Compound  Symmetry  Functional  Result  experiment
Na2SrPbCl6  R3  HSE  calculated direct band gap 5.30 eV; calculated fundamental gap including spin–orbit effects 4.64 eV; calculated min. direct gap (incl. SOC) 4.64 eV  -
orthorhombic LiGe2N3  No. 36  HSE  calculated direct band gap 4.38 eV  band gap = 4.16 eV
tetragonal ordered Ba0.5Sr0.5AgSF  No. 99  r²SCAN  calculated direct band gap 1.77 eV  -
orthorhombic Tl2VBr4  No. 55  HSE  calculated direct band gap 2.11 eV; calculated fundamental gap including spin–orbit effects 1.81 eV  -